crystal & symmetry & case & observed & functional & harmonic heat capacity at 298 K by a learned potential [J/(mol K)] \\
\hline
orthorhombic AlBW & Cmcm, orthorhombic & - & - & a learned potential, harmonic, at constant volume, on a structure that the potential relaxed and DFT didn't & 57.9 \\
tetragonal Na₃O₄P & I4̄2m, tetragonal & - & Na3O4P (tetragonal, P-421c): heat capacity = 153.47 J/(mol K) (298 K) & a learned potential, harmonic, at constant volume, on a structure that the potential relaxed and DFT didn't & 145.6 \\
monoclinic B₃LuO₈Si & P2₁/c, monoclinic & - & - & a learned potential, harmonic, at constant volume, on a structure that the potential relaxed and DFT didn't & 172 \\
monoclinic NaO₃RbSi & P2₁, monoclinic & - & - & a learned potential, harmonic, at constant volume, on a structure that the potential relaxed and DFT didn't & 111.0 \\
tetragonal LaRu₄Sn₂ & I4/mcm, tetragonal & element: Sn & - & PET-MAD, harmonic, at constant volume, on a structure that the potential relaxed and DFT didn't & 167.3 \\
tetragonal BaCd₂Pb₂ & I4/mmm, tetragonal & element: Ba & - & a learned potential, harmonic, at constant volume, on a structure that the potential relaxed and DFT didn't & 123.0 \\
Te4O11F2 & C2 & - & - & a learned potential, harmonic, at constant volume, on a structure that the potential relaxed and DFT didn't & 296 \\
monoclinic Br₈Ga₂Mg & C2/m, monoclinic & - & - & a learned potential, harmonic, at constant volume, on a structure that the potential relaxed and DFT didn't & 261 \\
rhombohedral H₃V₂Zr & R3̄m, rhombohedral & element: H & - & a learned potential, harmonic, at constant volume, on a structure that the potential relaxed and DFT didn't & 73.8 \\
Ho5O7Cl & R-3m & - & - & a learned potential, harmonic, at constant volume, on a structure that the potential relaxed and DFT didn't & 268 \\
tetragonal CaGe₃Mg₄ & P4/mmm, tetragonal & element: Ca & - & a learned potential, harmonic, at constant volume, on a structure that the potential relaxed and DFT didn't & 185.6 \\
hexagonal BNi₄Y & P6/mmm, hexagonal & - & - & PET-MAD, harmonic, at constant volume, on a structure that the potential relaxed and DFT didn't & 130.8 \\
monoclinic Li₂O₄W & P2₁/c, monoclinic & - & - & a learned potential, harmonic, at constant volume, on a structure that the potential relaxed and DFT didn't & 126.0 \\
orthorhombic AsBr₂GaH₂ & C222₁, orthorhombic & - & - & a learned potential, harmonic, at constant volume, on a structure that the potential relaxed and DFT didn't & 112.8 \\
trigonal Al₂GeIr₂ & P3̄m1, trigonal & element: Ge & - & a learned potential, harmonic, at constant volume, on a structure that the potential relaxed and DFT didn't & 114.0 \\
hexagonal Au₃InSb₂ & P6̄2m, hexagonal & - & - & a learned potential, harmonic, at constant volume, on a structure that the potential relaxed and DFT didn't & 147.0 \\
hexagonal Cl₆CsTa & P6₃mc, hexagonal & - & - & a learned potential, harmonic, at constant volume, on a structure that the potential relaxed and DFT didn't & 186.4 \\
triclinic O₉Y₂Zr₃ & P1, triclinic & - & - & a learned potential, harmonic, at constant volume, on a structure that the potential relaxed and DFT didn't & 267 \\
orthorhombic Cu₃S₄Sb & Pmn2₁, orthorhombic & element: Cu & - & a learned potential, harmonic, at constant volume, on a structure that the potential relaxed and DFT didn't & 181.6 \\
BaSrI4 & P-6 & - & - & a learned potential, harmonic, at constant volume, on a structure that the potential relaxed and DFT didn't & 147.6 \\
triclinic BrClI & P1̄, triclinic & - & - & a learned potential, harmonic, at constant volume, on a structure that the potential relaxed and DFT didn't & 72.0 \\
monoclinic In₂S₃ & Cm, monoclinic & element: In & In2S3 (tetragonal, I41/amd): heat capacity = 114.6 J/(mol K) (powder, 298.15 K, Tian-Calvet and relaxation calorimetry) & PET-MAD, harmonic, at constant volume, on a structure that the potential relaxed and DFT didn't & 114.0 \\
LiMgIn & Pnma & - & - & a learned potential, harmonic, at constant volume, on a structure that the potential relaxed and DFT didn't & 69.3 \\
FeSbS & P21/c & element: Sb & - & a learned potential, harmonic, at constant volume, on a structure that the potential relaxed and DFT didn't & 65.4 \\